DFT results

orthorhombic Hg$_4$Se$_3$S [#31] by r2SCAN+rVV10 => density ρ 7.91 g/cm3
monoclinic Ag$_2$Mn$_2$AsS$_6$ [#12], C2/m order with 56% unlike pairs by PBEsol => density ρ 4.788 g/cm3, mean nearest-neighbour distance 2.326 angstrom, unit-cell edge length a 13.82 angstrom, lattice parameter b 10.24 angstrom, length of lattice vector c 5.851 angstrom, interaxial angle β in the conventional cell 96.25 °
amorphous Sn78Ga13Zn9 oxide by r2SCAN+rVV10 (remark: a learned potential made the glass) => density ρ 6.404 g/cm3, Young modulus 128.260 GPa, mean cation coordination number 5.638, mean bond distance 2.047 angstrom, formation energy E$_f$ -1.756 eV atom⁻¹
Mn2Os2O7 [I4122] by r2SCAN => density ρ 8.01 g/cm3, energy relative to competing phases 147 meV/atom, energy of cohesion 5.28 eV atom⁻¹
tetragonal Cu$_2$PdTi$_2$ [#129] by r2SCAN => density ρ 7.71 g/cm3, energy relative to competing phases 14 meV/atom, energy of cohesion 4.57 eV atom⁻¹, DOS at E$_F$ 0.41 per eV per atom
cubic NiFe$_{15}$ [#221] by r2SCAN => density ρ 8.00 g/cm3
chalcopyrite-type BeSiP$_2$, no spin by r2SCAN => density ρ 2.46 g/cm3, energy of cohesion 4.26 eV atom⁻¹
orthorhombic Ir$_2$Sr$_2$Ge [#71] by r2SCAN => density ρ 9.30 g/cm3, energy relative to competing phases 86 meV/atom, energy of cohesion 4.82 eV atom⁻¹, DOS at E$_F$ 0.64 per eV per atom
rhombohedral Al$_3$NiSc$_2$ [#166] by r2SCAN => density ρ 3.824 g/cm3, mean nearest-neighbour distance 2.705 angstrom, unit-cell edge length a 5.285 angstrom, length of lattice vector c 12.36 angstrom, average Sc-site bond length (16 nearest neighbors) 3.086 angstrom
α-germanium by r2SCAN => density ρ 5.28 g/cm3, energy relative to competing phases 1 meV/atom, energy of cohesion 3.88 eV atom⁻¹ [measured: density 5.33 g/cm³ (300 K, intrinsic), cohesive energy 3.89 eV per atom (with the zero-point energy taken out)]
rhombohedral SnMn$_4$Se$_8$ [#166], spins alternating (10-10) planes by r2SCAN => density ρ 5.176 g/cm3, mean nearest-neighbour distance 2.558 angstrom
tetragonal AlAgCu [#129] by r2SCAN => density ρ 7.51 g/cm3, energy relative to competing phases 108 meV/atom, energy of cohesion 3.51 eV atom⁻¹, DOS at E$_F$ 0.25 per eV per atom
orthorhombic GaZrSc$_2$ [#25] by r2SCAN => density ρ 4.901 g/cm3, mean nearest-neighbour distance 2.972 angstrom, unit-cell edge length a 3.348 angstrom, lattice parameter b 4.147 angstrom, length of lattice vector c 6.121 angstrom, average Ga-site bond length (12 nearest neighbors) 3.099 angstrom
monoclinic germanium(IV) selenide (GeSe$_2$) [#14] by HSE06+D3 => density ρ 4.320 g/cm3, mean nearest-neighbour distance 2.362 angstrom, unit-cell edge length a 6.400 angstrom, lattice parameter b 17.80 angstrom, length of lattice vector c 6.343 angstrom, interaxial angle β in the conventional cell 101.1 ° [measured: GeSe2 (amorphous): density 4.16 g/cm³ (293 K)]
tetragonal ThGeS$_4$ [#88] by r2SCAN+rVV10 => density ρ 5.36 g/cm3, energy relative to competing phases 93 meV/atom, energy of cohesion 5.06 eV atom⁻¹
Co25Al4 [I-43m] by r2SCAN => density ρ 8.10 g/cm3